Calculated properties

## Hg2Mg4SeTe5 (space group P3m1), +0.8% uniaxial strain along [11-20]
optB86b-vdW results
calculated VBM–CBM gap: 0.00 eV

## YAtCl2 (space group C2/m)
r2SCAN+rVV10 results
V/N: 35.2 Å3/atom

## (010)-oriented Li2Ba2ZrS5 surface (space group C2/m), 4.0 Å film
optB88-vdW results
surface EA: 3.05 eV

## TlAgCd2F8 (space group Pmmm)
DFT-r2SCAN results
Tl 6s PDOS at E_F (states/eV/Tl atom): 0.048
Tl 6p PDOS at E_F (states/eV/Tl atom): 0.001
Ag 4d PDOS at E_F (states/eV/Ag atom): 0.94
Cd 4d PDOS at E_F (states/eV/Cd atom): 0.001
F 2p PDOS at E_F (states/eV/F atom): 0.036

## CeRu4P12 (space group Im-3)
DFT-r2SCAN results
bulk elastic modulus: 174 GPa

## CeSnO4 (space group P4/mmm), -1.5% biaxial strain in the (001) plane
HISS results
softest optical mode frequency at q = 0 (negative if unstable): -287.5 cm⁻¹

## WMn2Ga (space group Fm-3m), neutral Mn vacancy, 32-atom cell
rVV10 results
density of states within about 0.4 eV of the Fermi energy: 0.842 states/eV per atom
spin polarisation in the vicinity of the Fermi level: -51.08 %
net magnetic moment of the simulation cell (spin only): 8.18 μB
highest spin moment of any atom: 1.510 μB

## InTaO4 (space group P2_12_12)
WC results
remark: doubtful: it includes the strain energy of another functional's geometry
energy relative to the ordered P2/c structure: 70.63 meV/atom

## Mg2In2SeS4 (space group P-3m1), at 300 K
r2SCAN+rVV10 results
median velocity of phonons carrying heat along the best-conducting direction: 1.7 km s⁻¹
median lifetime of heat-carrying phonons along the direction of highest thermal conductivity: 20 ps

## LaCuH4 (space group P21/m)
DFT-r2SCAN results
per-atom electron population of the occupied H(1s) states: 1.2
occupied H 1s band centre relative to E_F: -5.91 eV

## Ta2Rh2InSb (space group I-42d)
DFT-r2SCAN results
density of states effective mass for electrons: 0.53 m₀
electron effective density of states (Nc) at 300 K: 9.6e+18 per cm³
energy offset of the second conduction band from the first: 0.00 eV
hole effective mass: 0.52 m₀
m_h* (DOS): 1.1 m₀
hole effective density of states (Nv) at 300 K: 2.7e+19 per cm³

## Sc2SiSe (space group R-3m)
DFT-HSE06 results
calculated VBM–CBM gap: 0.00 eV

## NaLi3Th2Se6 (space group C2/m)
DFT-r2SCAN results
hole effective mass along c: 0.39 m₀
effective mass of holes in the b direction: 4.1 m₀

## Hf2N2Se (space group P-3m1), at 600 K
DFT-r2SCAN results
median velocity of phonons carrying heat along the best-conducting direction: 1.7 km s⁻¹
median lifetime of heat-carrying phonons along the direction of highest thermal conductivity: 6.8 ps

## SrN2 (space group I4/mmm)
DFT-r2SCAN results
bulk elastic modulus: 75 GPa
experiment: bulk modulus 78 GPa (298 K, synchrotron powder XRD in a diamond-anvil cell)

## arsenopyrite-type RuSbTe (space group P21/c), holes
r2SCAN + spin-orbit coupling results
remark: The undoped crystal's own electrons and holes change the coefficient by 10 μV/K or more up to 10¹⁸ per cm³ at 600 K and up to 10¹⁹ at 900 K, and the second set's often at heavier doping and lower temperature too. Those values hang on the gap, and on giving electrons and holes the same relaxation time. r2SCAN usually makes a gap too narrow. HSE06 gives these bands a gap of 1.05 eV
thermopower S with 1e+18 carriers/cm³ at 600 K: 574 uV/K
thermopower S with 1e+19 carriers/cm³ at 600 K: 446 uV/K
thermopower S with 1e+20 carriers/cm³ at 600 K: 255 uV/K
thermopower S with 1e+21 carriers/cm³ at 600 K: 120 uV/K

## CsIn2AcBr6 (space group R3)
DFT-HSE06 results
calculated VBM–CBM gap: 3.86 eV

## HgMoO4 (space group C2/c)
DFT-r2SCAN results
highest lattice vibrational frequency: 960 cm⁻¹
highest zone-centre LO frequency: 960 cm⁻¹
mean vibrational frequency: 353 cm⁻¹
Debye temperature θ_D from the average phonon frequency: 678 K
largest phonon DOS gap: 92 cm⁻¹
zero-point energy: 65.7 meV/atom

## MgF2(110) deposited on Sc2Si2O7(010)
r2SCAN+rVV10 with HSE06 band edges results
hole barrier from MgF2 into Sc2Si2O7: -2.64 eV
electron barrier from Sc2Si2O7 into MgF2: 0.604 eV

## CoNi3 (space group R-3m)
DFT-r2SCAN results
density of states within about 0.2 eV of the Fermi energy: 1.061 states/eV per atom
average band velocity magnitude at E_F: 3.466 10⁵ m/s
spin polarisation in the vicinity of the Fermi level: -73.69 %
highest spin moment of any atom: 1.940 μB
experiment: CoNi3 (alloy, Fm-3m): ordered moment 1.9 μB (for Co, neutron diffuse scattering)

## Ta2Co (space group I4/mcm)
DFT-PBEsol results
remark: without LO-TO splitting
highest optical phonon frequency at Γ: 333 cm⁻¹

## CaPdAuGa2 (space group P4/nmm)
DFT-r2SCAN results
density of states at the Fermi level: 0.39 per eV per atom

## La7ScInAl7O24 (space group Cm), no spin
r2SCANh results
ΔH_f: -3.48 eV/atom

## RbPrS2 (space group R-3m), holes in the valence band
DFT-HSE06 results
thermopower S with 1e+18 carriers/cm³ at 300 K: 567 uV/K
thermopower S with 1e+19 carriers/cm³ at 300 K: 370 uV/K
thermopower S with 1e+20 carriers/cm³ at 300 K: 184 uV/K
thermopower S with 1e+21 carriers/cm³ at 300 K: 65 uV/K

## PtSbSe4 (space group C2/m)
r2SCAN+rVV10 results
remark: metallic, and in good metals electrons carry most of the heat
Pugh ratio (K/G): 2.36
longitudinal sound velocity: 2.93 km s⁻¹
shear sound velocity: 1.53 km s⁻¹
mean sound velocity v_m: 1.71 km s⁻¹
Debye temperature T_D: 176 K
minimum lattice thermal conductivity κ_min: 0.40 W/(m K)

## CeAgP4O12 (space group P2_1/c)
r2SCAN+U results
dE_g/dP: -1.2 meV/GPa
calculated V(dE_g/dV): 0.06 eV
calculated a_V (lowest direct gap): 0.02 eV
volume dependence of the magnetic moment, ∂ln m/∂ln V: 0.01
bulk modulus −V(∂P/∂V): 49.6 GPa

## SrNi5Sb2 (space group Immm)
DFT-r2SCAN results
calculated electronic band gap E_g with SOC included: 0.00 eV

## Lu2MnSe4 spinel
r2SCAN+rVV10 results
ΔH_f: -1.75 eV/atom

## ordered RbI0.5Cl0.5 (space group Amm2)
DFT-PBEsol results
static dielectric constant ε_0: 6.4

## Ba2SrB2S6 (space group C2/m), holes in the valence band
r2SCAN + spin-orbit coupling results
maximum S²σ/τ at 300 K: 9.9 ×10¹⁰ W/(m K² s)
maximum S²σ/τ at 600 K: 24 ×10¹⁰ W/(m K² s)
maximum S²σ/τ at 900 K: 35 ×10¹⁰ W/(m K² s)

## (001)-oriented C6H8CdN10O4 surface (space group C2/c), top layer H, then H, C, a half layer of N, O, CNH, C, 2 N and H, from the bulk band edges
r2SCAN+rVV10 results
valence band maximum below the vacuum level: 5.78 eV

## orthorhombic Si2N2O, C diffusing interstitially, net charge 0
RPA+ on HSE06's orbitals results
remark: At the highest saddle the closed shell isn't the lowest electronic state; this method missed its lab check
E_mig for diffusion in three dimensions: 3.64 eV